Computed values

Sr3SnS4 (Pmm2) / HSE / theoretical least direct gap: 1.15 eV / theoretical band gap with spin-orbit coupling: 1.10 eV / theoretical least direct gap with spin-orbit coupling: 1.11 eV
HfZrO₄ (Pc), (Ga_{Hf}–Al_{Hf}) defect complex, long-range-ordered alloy / HSE (remark: the host may rearrange around Al_Hf–Ga_Hf(0)) / binding energy (positive if they attract) (Al_Hf(0) + Ga_Hf(0) → Al_Hf–Ga_Hf(0)): 1.69 eV
Pd5SbAs (P4/mmm), (001) surface, ending in PdSb over 2 Pd / r²SCAN / work function: 4.81 eV
Os₂Te₃Se(001) surface (P2₁) / r²SCAN / surface energy: 0.98 J/m²
LaMn2Ge2 (Fmmm) / HSEsol / volume: 20.0 Å³ per atom
CaMg14NiO16 (Pmmm), at 300 K / r²SCAN+U / lattice thermal conductivity: 23 W/(m K) / isotopically pure lattice thermal conductivity: 24 W/(m K) / lattice thermal conductivity in 100 nm grains: 10 W/(m K) / lattice thermal diffusivity: 7.1 mm²/s / isochoric heat capacity: 3.25 MJ/(m³ K) / heat capacity weighted anharmonic linewidth percent of frequency: 1.0
LaNiSn₂ (Cmcm) / r²SCAN / mean linear thermal expansion (100 K): 9.1 ppm/K / mean linear thermal expansion (200 K): 11.4 ppm/K / mean linear thermal expansion (300 K): 11.9 ppm/K / mean linear thermal expansion (400 K): 12.2 ppm/K / mean linear thermal expansion (500 K): 12.3 ppm/K / mean linear thermal expansion (700 K): 12.4 ppm/K
Ba₂ZnSbAs (P2₁/m) / r²SCAN+rVV10 (remark: without LO-TO splitting) / highest zone-center phonon: 257 cm⁻¹
LaPdAl11 (C2/m) / r²SCAN / states at the Fermi level: 0.42 per eV per atom
tetragonal Ni₃P(101) deposited on orthorhombic As₂O₅(110) / r²SCAN+rVV10 / shortest distance across: 1.64 Å / interface dipole: -0.14 eV
Al₂GeSe(110) surface (I-42d) / r²SCAN+rVV10 / surface semilocal electron affinity: 3.82 eV / surface semilocal ionisation energy: 5.30 eV
CrB-type NiB / optB88-vdW / volume: 8.1 Å³ per atom; vs experiment: volume 8.02 Å³/atom (diffraction)
Cs₂AuI₃Br₂ (P-1) / GGA-PBEsol (remark: doubtful: the gap is so narrow that the bands may be inverted) / hole mass (harmonic mean over directions): 0.065 m_e
Ca6S5 (C2/m) / GGA-PBEsol / volume: 24.2 Å³ per atom
Al10Si2O19 (Pm) / r²SCAN / largest longitudinal e: 0.39 C/m² / largest longitudinal d: 4.1 pC/N / largest shear d: 4.6 pC/N / size of hydrostatic d: 2.1 pC/N / largest longitudinal g: 74.8 mV m/N / largest thickness coupling k2: 2.0 %
HfTiV₆ (P2₁/m), superlattice, 2/2 stacking / r²SCAN / mean distance from Ti to its 13 nearest neighbours: 2.961 Å / mean distance from Hf to its 13 nearest neighbours: 2.987 Å